When ordered Cd$_{0.5}$Hg$_{0.5}$S (P-4m2, #115) is calculated with PET-OMAD-S (machine-learned potential), the wavenumber of the lowest-lying optical phonon at the Brillouin zone centre (negative if imaginary) is 33.43 cm^-1, the mean linear thermal expansivity at 300 K is 2.945 ppm/°C, the Gruneisen gamma at 300 K is 0.338, the heat capacity C$_{p}$ at 300 K is 46.74 J/(mol K) and the standard entropy at 298.15 K is 81.02 J/(mol K).
We ran PET-OMAD-S (machine-learned potential) on Hf2Ge (I4/mcm) and found that its wavenumber of the lowest-lying optical phonon at the Brillouin zone centre (negative if imaginary) is 80.88 cm^-1, its mean linear thermal expansivity at 300 K is 10.84 ppm/°C, its linear thermal expansion coefficient perpendicular to the c axis at 300 K is 7.470 ppm/°C, its c-axis coefficient of thermal expansion (CTE) at 300 K is 17.58 ppm/°C, its Gruneisen gamma at 300 K is 1.870 and its heat capacity C$_{p}$ at 300 K is 73.26 J/(mol K).
We ran DFT (PBEsol) on B32 LiGa and found that its wavenumber of the lowest-lying optical phonon at the Brillouin zone centre (negative if imaginary) is 173.5 cm^-1, its mean linear thermal expansivity at 300 K is 26.86 ppm/°C, its Gruneisen gamma at 300 K is 1.511, its heat capacity C$_{p}$ at 300 K is 46.50 J/(mol K) and its standard entropy at 298.15 K is 57.12 J/(mol K).
When YCo2B2 (I4/mmm) is calculated with PET-OMAD-S (machine-learned potential), the wavenumber of the lowest-lying optical phonon at the Brillouin zone centre (negative if imaginary) is 161.5 cm^-1, the mean linear thermal expansivity at 300 K is 7.593 ppm/°C, the Gruneisen gamma at 300 K is 1.179, the heat capacity C$_{p}$ at 300 K is 97.50 J/(mol K) and the standard entropy at 298.15 K is 97.25 J/(mol K).
When blue gold (AuIn$_{2}$) is calculated with PET-OMAD-S (machine-learned potential), the wavenumber of the lowest-lying optical phonon at the Brillouin zone centre (negative if imaginary) is 115.2 cm^-1, the mean linear thermal expansivity at 300 K is 20.75 ppm/°C, the Gruneisen gamma at 300 K is 2.414, the heat capacity C$_{p}$ at 300 K is 76.71 J/(mol K) and the standard entropy at 298.15 K is 143.43 J/(mol K).
We ran DFT (PBEsol) on ordered Sc$_{0.5}$In$_{0.5}$N (I-42d, #122) and found that its wavenumber of the lowest-lying optical phonon at the Brillouin zone centre (negative if imaginary) is 131.8 cm^-1, its one-third of the trace of the high-frequency dielectric tensor is 6.778, its mean linear thermal expansivity at 300 K is 3.115 ppm/°C, its Gruneisen gamma at 300 K is 0.614, its heat capacity C$_{p}$ at 300 K is 38.42 J/(mol K) and its standard entropy at 298.15 K is 40.38 J/(mol K).
When ScPd$_{2}$Ga (Fm-3m, #225) is calculated with DFT (PBEsol), the wavenumber of the lowest-lying optical phonon at the Brillouin zone centre (negative if imaginary) is 97.98 cm^-1, the mean linear thermal expansivity at 300 K is 14.91 ppm/°C, the Gruneisen gamma at 300 K is 2.542, the heat capacity C$_{p}$ at 300 K is 100.20 J/(mol K) and the standard entropy at 298.15 K is 155.72 J/(mol K).
When AlB2-type TaB$_{2}$ is calculated with PET-OMAD-S (machine-learned potential), the wavenumber of the lowest-lying optical phonon at the Brillouin zone centre (negative if imaginary) is 388.8 cm^-1, the mean linear thermal expansivity at 300 K is 7.559 ppm/°C, the linear thermal expansion coefficient perpendicular to the c axis at 300 K is -3.169 ppm/°C, the c-axis coefficient of thermal expansion (CTE) at 300 K is 29.02 ppm/°C, the Gruneisen gamma at 300 K is 1.966 and the heat capacity C$_{p}$ at 300 K is 50.91 J/(mol K). Experiment gives TaB2 (P6/mmm) a linear thermal expansion coefficient of 8.5 10⁻⁶/K (mean coefficient, dilatometry), a linear thermal expansion coefficient of 5.85 10⁻⁶/K (polycrystal, in the basal plane, 298 to 1023 K, high-temperature X-ray diffraction), a linear thermal expansion coefficient of 7.14 10⁻⁶/K (polycrystal, along c, 298 to 1023 K, high-temperature X-ray diffraction) and a heat capacity of 48.12 J/(mol K) (AlB2 type).
When Ti$_{2}$HfC$_{3}$ (I4/mmm, #139) is calculated with DFT (PBEsol), the wavenumber of the lowest-lying optical phonon at the Brillouin zone centre (negative if imaginary) is 180.0 cm^-1, the mean linear thermal expansivity at 300 K is 5.724 ppm/°C, the Gruneisen gamma at 300 K is 1.587, the heat capacity C$_{p}$ at 300 K is 108.84 J/(mol K) and the standard entropy at 298.15 K is 92.52 J/(mol K).
When V$_{2}$C (P-3m1, #164) is calculated with PET-OMAD-S (machine-learned potential), the wavenumber of the lowest-lying optical phonon at the Brillouin zone centre (negative if imaginary) is 236.4 cm^-1, the mean linear thermal expansivity at 300 K is 5.139 ppm/°C, the linear thermal expansion coefficient perpendicular to the c axis at 300 K is 6.421 ppm/°C, the c-axis coefficient of thermal expansion (CTE) at 300 K is 2.578 ppm/°C, the Gruneisen gamma at 300 K is 1.180 and the heat capacity C$_{p}$ at 300 K is 54.66 J/(mol K). In the lab, V2C (α, Pbcn) shows a heat capacity of 55.9 J/(mol K) (298.15 K).
We ran DFT (PBEsol) on In$_{2}$NP (P-4m2, #115) and found that its wavenumber of the lowest-lying optical phonon at the Brillouin zone centre (negative if imaginary) is 85.26 cm^-1, its mean linear thermal expansivity at 300 K is 4.609 ppm/°C, its Gruneisen gamma at 300 K is 0.705, its heat capacity C$_{p}$ at 300 K is 86.48 J/(mol K) and its standard entropy at 298.15 K is 114.24 J/(mol K).
We ran DFT (PBEsol) on hexagonal NbB$_{2}$ and found that its wavenumber of the lowest-lying optical phonon at the Brillouin zone centre (negative if imaginary) is 434.4 cm^-1, its mean linear thermal expansivity at 300 K is 5.593 ppm/°C, its linear thermal expansion coefficient perpendicular to the c axis at 300 K is 3.113 ppm/°C, its c-axis coefficient of thermal expansion (CTE) at 300 K is 10.55 ppm/°C, its Gruneisen gamma at 300 K is 1.698 and its heat capacity C$_{p}$ at 300 K is 49.50 J/(mol K). In the lab, it shows a linear thermal expansion coefficient of 8 10⁻⁶/K (300 to 1300 K), a linear thermal expansion coefficient of 5.51 10⁻⁶/K (polycrystal, in the basal plane, 298 to 1023 K, high-temperature X-ray diffraction), a linear thermal expansion coefficient of 8.5 10⁻⁶/K (powder, along c, 300 K, high-temperature X-ray diffraction) and a heat capacity of 48 J/(mol K) (hexagonal).
When GaBAs$_{2}$ (R3m, #160) is calculated with PET-OMAD-S (machine-learned potential), the wavenumber of the lowest-lying optical phonon at the Brillouin zone centre (negative if imaginary) is 77.22 cm^-1, the mean linear thermal expansivity at 300 K is 6.107 ppm/°C, the linear thermal expansion coefficient perpendicular to the c axis at 300 K is 6.834 ppm/°C, the c-axis coefficient of thermal expansion (CTE) at 300 K is 4.652 ppm/°C, the Gruneisen gamma at 300 K is 0.815 and the heat capacity C$_{p}$ at 300 K is 85.04 J/(mol K).
When layered LiRhO$_{2}$ (R-3m, #166) is calculated with PET-OMAD-S (machine-learned potential), the wavenumber of the lowest-lying optical phonon at the Brillouin zone centre (negative if imaginary) is 166.4 cm^-1, the mean linear thermal expansivity at 300 K is 13.85 ppm/°C, the linear thermal expansion coefficient perpendicular to the c axis at 300 K is 15.76 ppm/°C, the c-axis coefficient of thermal expansion (CTE) at 300 K is 10.01 ppm/°C, the Gruneisen gamma at 300 K is 1.368 and the heat capacity C$_{p}$ at 300 K is 79.12 J/(mol K).
When fluorite-type BaCl$_{2}$ is calculated with DFT (PBEsol), the wavenumber of the lowest-lying optical phonon at the Brillouin zone centre (negative if imaginary) is 130.6 cm^-1, the mean linear thermal expansivity at 300 K is 21.91 ppm/°C, the Gruneisen gamma at 300 K is 1.748, the heat capacity C$_{p}$ at 300 K is 74.97 J/(mol K) and the standard entropy at 298.15 K is 122.40 J/(mol K). Measurements on BaCl2 (Pnma) find a heat capacity of 75.14 J/(mol K) and a standard entropy of 125.5 J/(mol K) (298 K).
When CuAu-ordered GaAlN2 (P-4m2) is calculated with DFT (PBEsol), the wavenumber of the lowest-lying optical phonon at the Brillouin zone centre (negative if imaginary) is 251.5 cm^-1, the mean linear thermal expansivity at 300 K is 3.416 ppm/°C, the Gruneisen gamma at 300 K is 0.796, the heat capacity C$_{p}$ at 300 K is 66.24 J/(mol K) and the standard entropy at 298.15 K is 53.64 J/(mol K).
We ran PET-OMAD-S (machine-learned potential) on CuAu-ordered GaAs$_{0.5}$P$_{0.5}$ (P-4m2, #115) and found that its wavenumber of the lowest-lying optical phonon at the Brillouin zone centre (negative if imaginary) is 83.12 cm^-1, its mean linear thermal expansivity at 300 K is 4.666 ppm/°C, its linear thermal expansion coefficient perpendicular to the c axis at 300 K is 7.976 ppm/°C, its c-axis coefficient of thermal expansion (CTE) at 300 K is -1.952 ppm/°C, its Gruneisen gamma at 300 K is 0.567 and its heat capacity C$_{p}$ at 300 K is 45.46 J/(mol K). In the lab, GaAs0.5P0.5 (alloy, F-43m) shows a linear thermal expansion coefficient of 5.91 10⁻⁶/K (lattice constant measurements).
When LiBaBi (P6$_{3}$/mmc, #194) is calculated with PET-OMAD-S (machine-learned potential), the wavenumber of the lowest-lying optical phonon at the Brillouin zone centre (negative if imaginary) is 54.68 cm^-1, the mean linear thermal expansivity at 300 K is 11.29 ppm/°C, the linear thermal expansion coefficient perpendicular to the c axis at 300 K is 26.98 ppm/°C, the c-axis coefficient of thermal expansion (CTE) at 300 K is -20.10 ppm/°C, the Gruneisen gamma at 300 K is 0.732 and the heat capacity C$_{p}$ at 300 K is 71.43 J/(mol K).
We ran DFT (PBEsol) on NiCu$_{2}$Ag (P4/mmm, #123) and found that its wavenumber of the lowest-lying optical phonon at the Brillouin zone centre (negative if imaginary) is 133.2 cm^-1, its mean linear thermal expansivity at 300 K is 13.99 ppm/°C, its Gruneisen gamma at 300 K is 2.146, its heat capacity C$_{p}$ at 300 K is 98.44 J/(mol K) and its standard entropy at 298.15 K is 134.20 J/(mol K).
We ran DFT (PBEsol) on Sr$_{2}$Si (Pnma, #62) and found that its wavenumber of the lowest-lying optical phonon at the Brillouin zone centre (negative if imaginary) is 61.77 cm^-1, its mean linear thermal expansivity at 300 K is 16.47 ppm/°C, its Gruneisen gamma at 300 K is 1.197, its heat capacity C$_{p}$ at 300 K is 73.44 J/(mol K) and its standard entropy at 298.15 K is 121.95 J/(mol K).
We ran DFT (PBEsol) on half-Heusler ScNiSb (F-43m) and found that its wavenumber of the lowest-lying optical phonon at the Brillouin zone centre (negative if imaginary) is 204.4 cm^-1, its mean linear thermal expansivity at 300 K is 9.758 ppm/°C, its Gruneisen gamma at 300 K is 1.598, its heat capacity C$_{p}$ at 300 K is 70.65 J/(mol K) and its standard entropy at 298.15 K is 89.85 J/(mol K).
When RuSe$_{2}$ (Pa-3, #205) is calculated with DFT (PBEsol), the wavenumber of the lowest-lying optical phonon at the Brillouin zone centre (negative if imaginary) is 135.0 cm^-1, the mean linear thermal expansivity at 300 K is 6.932 ppm/°C, the Gruneisen gamma at 300 K is 1.532, the heat capacity C$_{p}$ at 300 K is 69.12 J/(mol K) and the standard entropy at 298.15 K is 80.37 J/(mol K). In the lab, it shows a linear thermal expansion coefficient of 8.87 10⁻⁶/K (powder, 298 K, X-ray diffraction), a heat capacity of 69.96 J/(mol K) (powder, 298.15 K, adiabatic calorimetry) and a standard entropy of 81.6 J/(mol K) (pyrite type, 298 K).
When ordered Cd$_{0.5}$Mg$_{0.5}$Te (P3m1, #156) is calculated with DFT (PBEsol), the wavenumber of the lowest-lying optical phonon at the Brillouin zone centre (negative if imaginary) is 31.21 cm^-1, the mean linear thermal expansivity at 300 K is 3.603 ppm/°C, the linear thermal expansion coefficient perpendicular to the c axis at 300 K is 4.357 ppm/°C, the c-axis coefficient of thermal expansion (CTE) at 300 K is 2.093 ppm/°C, the Gruneisen gamma at 300 K is 0.356 and the heat capacity C$_{p}$ at 300 K is 47.90 J/(mol K).
When calcite-type NaNO$_{3}$ is calculated with DFT (PBEsol), the wavenumber of the lowest-lying optical phonon at the Brillouin zone centre (negative if imaginary) is 68.01 cm^-1, the mean linear thermal expansivity at 300 K is 38.18 ppm/°C, the Gruneisen gamma at 300 K is 1.391, the heat capacity C$_{p}$ at 300 K is 87.05 J/(mol K) and the standard entropy at 298.15 K is 112.70 J/(mol K). In experiments on it, the heat capacity is 93.1 J/(mol K) (298 K) and the standard entropy is 27.85 cal/(mol K) (soda niter, 298.15 K).